Simulation summary

According to HSE06, La2NiPtP2 [P-6m2] has a computed energy band gap of 0.0 eV. According to r2SCAN, MgYAu2(10-10) surface [P63/mmc, hexagonal] (4.0-Å-thick slab) has a computed energy band gap of 0.0 eV. According to HSE06, Cd4BeSe2Te3 [Imm2] has a computed energy band gap of 1.5 eV. According to r2SCAN, PtSnSi [R-3m, rhombohedral] has a computed energy band gap of 0.0 eV. According to r2SCAN, CeAuGe [P63/mmc, hexagonal] has a computed energy band gap of 0.0 eV. At the r2SCANh level, Cs2CrO4 [Pnma, orthorhombic] shows a computed energy band gap of 4.4 eV. At the LDA level, Hg4S3Se [P-4m2, tetragonal] shows a computed energy band gap of 0.0 eV. According to HSE06, Ba2AuP3 [Fmmm, orthorhombic] has a computed energy band gap of 0.0 eV. According to HSE06, Ba3WO5Br2 [Cmcm, orthorhombic] has a computed energy band gap of 5.2 eV. According to PBEsol, VNiPd [Pmmn, orthorhombic] has a computed energy band gap of 0.0 eV. At the AM05 level, MgCdRh2N2 [P4/mmm, tetragonal] shows a computed energy band gap of 0.0 eV. At the r2SCAN level, CoRh2Te4 [Fd-3m, cubic] shows a computed energy band gap of 0.0 eV. At the HSE06 level, Cs2PbF2Cl2 [I4/mmm, tetragonal] shows a computed energy band gap of 4.4 eV. At the HSE06 level, CaMg14MnO16 [Pmmm, orthorhombic] shows a computed energy band gap of 3.6 eV. According to r2SCAN, Sr3Mn4Ge4 [I-43m, cubic] has a computed energy band gap of 0.0 eV. At the HSE06 level, BaPu4S8 [C2/m] shows a computed energy band gap of 0.6 eV. At the r2SCAN+U level, CaMg14CrO16 [Pmmm, orthorhombic] shows a computed energy band gap of 0.9 eV. According to MS0, CrSnO2 [P63/mmc, hexagonal] (↑↓↑↓ spin order) has a computed energy band gap of 0.0 eV. At the HSE06 level, CuInSb2Se5 [Cmc21, orthorhombic] shows a computed energy band gap of 1.0 eV. According to HSE06, CdZn3O4 [P-4m2, tetragonal] has a computed energy band gap of 1.8 eV. Measurements on CdZn3O4 (alloy, P63mc) find a band gap of 2.46 eV (film, near-band-edge luminescence). At the HSE06 level, BaGaI3 [Pnma] shows a computed energy band gap of 2.6 eV. At the HSE06 level, PbIn2UBr8 [P-1] shows a computed energy band gap of 2.1 eV. At the HSE06 level, KBa2V2F11 [C2/m] shows a computed energy band gap of 3.6 eV. According to r2SCAN, YAgAs [P-6m2, hexagonal] has a computed energy band gap of 0.0 eV. According to HSE06, LaZnSbO [P4/nmm] has a computed energy band gap of 0.6 eV. According to optB88-vdW, Mg4IrPtAl2 [P-6m2, hexagonal] has a computed energy band gap of 0.0 eV. According to GW (G0W0@r2SCAN), BaMnAsF [P4/nmm, tetragonal] has a computed energy band gap of 1.8 eV. According to DD-r2SCANH, ilmenite MgTiO3 has a computed energy band gap of 6.2 eV. In the lab, it shows a band gap of 3.7 eV (298 K). At the HSE06 level, MgGeSnS3 [P3m1, trigonal] shows a computed energy band gap of 0.7 eV. At the HSE06 level, LiSrCeS3 [Pnma] shows a computed energy band gap of 2.7 eV. According to HSE06, CuZnIn2 [P63/mmc, hexagonal] (in the IrZnIn2 lattice) has a computed energy band gap of 0.0 eV. At the r2SCAN+rVV10 level, CaAu2GeS4 [I222, orthorhombic] shows a computed energy band gap of 1.2 eV.